Simulation summary

NaAuUTe₃ in Cmcm; r2SCAN+rVV10; energy above the convex hull 8 meV per atom; E_coh 3.91 eV/atom; density ρ 7.82 g cm⁻³; ΔE_f with SOC -0.823 eV/atom
rhombohedral RbSmSe₂(10-14) on a tetragonal ZnGeP₂(110) substrate; r2SCAN+rVV10; separation work 0.497 J/m2; minimum distance across the interface d_min 2.49 angstrom; interfacial dipole shift -1.02 eV
SrGaSbO in P6₃mc; r2SCAN+SOC; undoped thermopower at 900 K with ∇T along a -52 uV/K; Seebeck tensor component S_cc at 600 K without doping -343 uV/K
BaPdThTe₃ in Cmcm; r2SCAN+rVV10; electric field gradient V_zz at Ba 2.53 ×10²¹ V/m²; quadrupole asymmetry parameter for barium 0.55; magnitude of the Ba quadrupole coupling constant 14.4 MHz; highest zero-field quadrupole resonance frequency of the Ba nuclei 7.57 MHz; electric field gradient V_zz at Th -8.42 ×10²¹ V/m²; quadrupole asymmetry parameter for thorium 0.99
VNi₁₂As₃ in P4/mmm; r2SCAN+SOC; m_L(V) with spins along the c direction -0.008 μB; V orbital magnetic moment (spin quantization axis along a) -0.004 μB
AgBiCo₂F₈ in Cmmm; r2SCAN+U; conduction-band effective mass 1.20 m₀
ZnReO₃ in R-3, lattice parameters set to ZnMnO₃ values; GGA-PBEsol; lowest ω_opt(Γ) (< 0 if imaginary) 97.78 1/cm
EuSn₂Br₆ in R-3m; r2SCAN+rVV10; magnetic moment at the Eu site 6.87 μB
Zr₂ZnB₂ in Cmmm; r2SCAN meta-GGA; free-carrier plasma frequency 3.61 eV; Fermi-surface rms average of v_F 5.78 ×10⁵ m/s; ρλ 22.7 ×10⁻¹⁶ Ω m²; lowest plasma frequency ω_p 3.28 eV; ω_p,max 3.87 eV; resistivity scaling figure of merit ρλ for the best axis 20.7 ×10⁻¹⁶ Ω m²
MgV₂O₂F₈ in C2/m, 1 GPa; rev-vdW-DF2; mean atomic volume 14 Å³ per atom
BiGaO3 in R3c; r2SCAN meta-GGA (remark: signs depend on the cell's orientation); electronic EO coefficient r51^el 1.01 pm/V; electronic EO coefficient r33^el 0.46 pm/V; electronic EO coefficient r13^el 0.96 pm/V; electronic EO coefficient r22^el 0.45 pm/V
TmAuSn in F-43m, holes; r2SCAN+SOC (remark: The undoped crystal's own electrons and holes change the coefficient by 10 μV/K or more up to 10²⁰ per cm³ at 300 K, up to 10²⁰ at 600 K and up to 10²⁰ at 900 K, and the second set's often at heavier doping and lower temperature too. Those values, of which some even have their sign reversed, hang on the overlap, and on giving electrons and holes the same relaxation time. r2SCAN can close a real gap. In the DFT code and without spin-orbit coupling, HSE06 gives these bands a gap of 0.19 eV); Seebeck coefficient at 900 K and a carrier concentration of 1e+18 cm⁻³ -39 uV/K; Seebeck coefficient at 900 K and a carrier concentration of 1e+19 cm⁻³ -35 uV/K; Seebeck coefficient at 900 K and a carrier concentration of 1e+20 cm⁻³ 12 uV/K; Seebeck coefficient at 900 K and a carrier concentration of 1e+21 cm⁻³ 69 uV/K
RuIn₃ in P4₂/mnm, (110)-plane biaxial strain: -1.2%; r2SCAN meta-GGA; lowest ω_opt(Γ) (< 0 if imaginary) 49.87 1/cm; average lattice thermal conductivity at room temperature 4.093 W/mK; lattice thermal conductivity perpendicular to the c axis at room temperature 4.329 W/mK; lattice thermal conductivity κ_L along c at room temperature 3.621 W/mK; direction-averaged lattice contribution to the thermal conductivity at room temperature with every element isotopically pure 4.109 W/mK; vs measured: unstrained RuIn3 (P42/mnm): thermal conductivity = 2 W/(m K) (polycrystal, 290 K, steady state); unstrained RuIn3 (P42/mnm): thermal conductivity = 5.5 W/(m K) (300 K, less the electrons' part, lattice part)
Ca₂LaInCu₂Se₆ in Pm; SevenNet-l3i5 (machine-learned potential); bulk modulus B_0 43 GPa
Li₂TaO₃ in Immm; r2SCAN meta-GGA; ε_1 at 633 nm 0.01; ε_2 at 633 nm 0.27
YCuTe₂ in P3m1, substitutional Ni on the Cu site (NiCu), at the allowed chemical potentials that minimize its formation energy; r2SCAN+rVV10 with HSE06 band edges (remark: further charges may be stable); defect formation enthalpy with the Fermi energy at midgap 0.62 eV
CsYZnTe₃ in Cmcm; r2SCAN+rVV10; m_h* (∥ a) 0.19 m₀; c-axis hole effective mass 1.3 m₀; m_h* along b 2.4 m₀
glassy Ti–Zr–Si–O (21.7 at.% Ti, 9 at.% Zr, 2.7 at.% Si and 66.7 at.% O); r2SCAN+rVV10 (remark: a learned potential made the glass); harmonic heat capacity at 100 K 0.214 kJ/(kg K); harmonic heat capacity at 150 K 0.350 kJ/(kg K); harmonic heat capacity at 200 K 0.458 kJ/(kg K); harmonic heat capacity at 250 K 0.540 kJ/(kg K); harmonic heat capacity at room temperature 0.601 kJ/(kg K); harmonic heat capacity at 400 K 0.681 kJ/(kg K)
SrCaMgSbP in Cmc2₁; r2SCAN+rVV10; energy above the convex hull 15 meV per atom; E_coh 3.65 eV/atom; density ρ 3.57 g cm⁻³; ΔE_f with SOC -1.185 eV/atom
Co₂Pt₃Cu in P4/mmm; r2SCAN meta-GGA; Co 3d projected DOS at the Fermi level (states/eV per Co atom) 1.06; Pt 5d projected DOS at the Fermi level (states/eV per Pt atom) 0.36; Cu 3d projected DOS at the Fermi level (states/eV per Cu atom) 0.20
Rb4Mg3H10 in Cmce, holes; r2SCAN+SOC; Seebeck coefficient at 600 K and a carrier concentration of 1e+18 cm⁻³ 731 uV/K; Seebeck coefficient at 600 K and a carrier concentration of 1e+19 cm⁻³ 532 uV/K; Seebeck coefficient at 600 K and a carrier concentration of 1e+20 cm⁻³ 335 uV/K; Seebeck coefficient at 600 K and a carrier concentration of 1e+21 cm⁻³ 147 uV/K
YNbCo2Sb2 in Pmn21; r2SCAN meta-GGA; Sb 5s electron count per atom (filled states) 1.5; VBM-referenced center of mass of the occupied Sb 5s partial DOS -9.88 eV; Sb 5p electron count per atom (filled states) 3.6; VBM-referenced center of mass of the occupied Sb 5p partial DOS -3.31 eV
MgRu₂Sb₂ in I4/mmm; r2SCAN meta-GGA (remark: elastically unstable); density ρ 7.46 g cm⁻³
manganese(II) chromate in P2₁/c; r2SCAN+U; energy above the convex hull 88 meV per atom; density ρ 3.77 g cm⁻³